First-principles data

| Crystal | Symmetry | System | Functional | Result | experimental value |
|---|---|---|---|---|---|
| β1-NiZn | P4/mmm | - | DFT-r2SCAN | phonon-limited resistivity at 300 K along the best direction 2.55 μΩ cm; ratio of the highest to the lowest resistivity by direction 1.95; phonon-limited resistivity at 77 K by Ziman's formula in r2SCAN 0.59 μΩ cm; rise of the phonon-limited resistivity with temperature at 300 K in r2SCAN 0.361 % per K; Drude lifetime of the electrons at 300 K in r2SCAN 31.0 fs; plasma energy in r2SCAN 6.47 eV | - |
| monoclinic Ag2Te | P2_1/m | - | DFT-PBE | volume 61.3 Å³ per atom | Ag2Te (P21/c): volume = 22.56 Å³/atom (297 K, diffraction) |
| β-GaN | - | - | GW (G0W0 from PBE) | calculated band gap 2.88 eV | band gap = 3.3 eV (zincblende, 0 K) |
| trigonal ScAuP2Se6 | P-31c | start: r²SCAN | GW (G0W0 from r2SCAN) | calculated band gap 2.11 eV | - |
| tetragonal ThYN2 | I4_1/amd | (001)-oriented surface | DFT-r2SCAN | work function 1.90 eV | - |
| cubic MgS | Fm-3m | cell parameters taken from MgSe | GW (G0W0 from PBE) | calculated smallest direct gap 4.045 eV | - |
| monoclinic NbCuLiBr7 | C2 | gap: HSE06, wavelength: 589, thickness: 500 | an independent-particle absorption spectrum (r2SCAN+rVV10, shifted to HSE06's gap) | calculated height of the onset of absorption above the band gap 0.05 eV; refractive index at 589 nm 1.83; birefringence at 589 nm 0.700 | - |
| rhombohedral LuNaO2 | R-3m | - | DFT-HSE06 | calculated band gap 5.49 eV | - |
| AlB2-type ZrB2 | P6/mmm | - | DFT-PBEsol | lattice constant a 3.154 Å; lattice constant c 3.508 Å; density 6.199 g/cm³; mean distance to the nearest neighbour 2.057 Å | a = 3.169, c = 3.53 Å, density = 6.17 g/cm³ (ceramic, hot-pressed) |
| orthorhombic PaLuO4 | Pmmn | - | DFT-r2SCAN | formation energy -3.96 eV per atom | - |
| tetragonal HfTiCO | P4/mmm | cell parameters taken from TiHfCN | DFT-r2SCAN | resistivity from phonons at 300 K (in the basal plane) 22.96 μΩ cm; resistivity from phonons at 300 K (along c) 29.87 μΩ cm; electron-phonon coupling constant λ 0.828; electrons' mean free path at 300 K 3.622 nm | - |
| SrFe2ZrO6 | Imm2 | -0.5% biaxial strain in the (001) plane | DFT-PBEsol | lattice constant a 5.396 Å; lattice constant b 7.448 Å; lattice constant c 5.318 Å; density 6.006 g/cm³; mean distance to the nearest neighbour 1.983 Å; shortest distance from Fe to its first shell of neighbours 1.861 Å | - |